Formula; Space group; System; Method; Remark; Result; measured
hexagonal AlN(11-20)/tetragonal TiAl(101); -; -; r2SCAN+rVV10; "an idealized interface; this method failed its lab check"; "clamped-ion interfacial 1/C -0.8 m²/F; interface contribution to EOT (frozen ions) -0.3 angstrom"; -
NaPuVCl6; No. 163; -; r2SCAN+U+rVV10; -; "shortest V–Cl bond length 2.50 angstrom; shortest Pu–Cl bond length 2.72 angstrom; shortest Na–Cl bond length 2.79 angstrom"; -
InGaF6; No. 148; at 600 K; r²SCAN; -; "cubic-to-harmonic force ratio in percent at classical thermal displacements 26; percentage of the inverse lifetime of heat-carrying phonons due to four-phonon collisions 19; percentage contribution of tunneling to thermal conductivity 15"; -
Zn2Si2As3P; C2; electrons; r2SCAN + SOC; -; "max. power factor/τ (T = 300 K) 11 ×10¹⁰ W/(m K² s); max. power factor/τ (T = 600 K) 35 ×10¹⁰ W/(m K² s); max. power factor/τ (T = 900 K) 72 ×10¹⁰ W/(m K² s)"; -
WRu3; No. 139; (100) face, 3.8 Å film; GGA-PBEsol; -; DOS near EF (about ±0.2 eV) 1.575 states/eV per atom; -
TiCoSn; Pnma; Zn substituting for Sn, 1 in 8; GGA-PBEsol; -; energy of substitution 1.01 eV; -
cubic CoSe2; Pa-3; -; r²SCAN; without LO-TO splitting; highest optical phonon frequency at Γ 241 1/cm; -
LuCuO2; P63/mmc; -; r²SCAN; -; B0 136 GPa; -
Na2TlCeBr6; No. 146; -; r2SCAN+U; -; "E_above_hull 33 meV per atom; mass per unit volume 4.18 g/cm3"; -
hexagonal lanthanum(III) phosphate; -; -; r²SCAN; -; B0 98 GPa; LaPO4 (P21/c): bulk modulus 125 GPa (single crystal, high-pressure single-crystal X-ray diffraction)
Y2ScZn; No. 44; -; r²SCAN; -; "elastic stiffness C44 28.5 GPa; elastic stiffness C55 38.8 GPa; elastic stiffness C66 39.9 GPa"; -
Fr2Ag2TiS4; No. 132; -; r2SCAN+rVV10; -; "magnitude of CQ(Ti) 7.45 MHz; highest zero-field quadrupole resonance frequency of the Ti nuclei 1.60 MHz; electric field gradient Vzz at S 4.55 ×10²¹ V/m²; ηQ(S) 0.56; magnitude of CQ(S) 7.64 MHz; highest zero-field quadrupole resonance frequency of the S nuclei 4.01 MHz"; -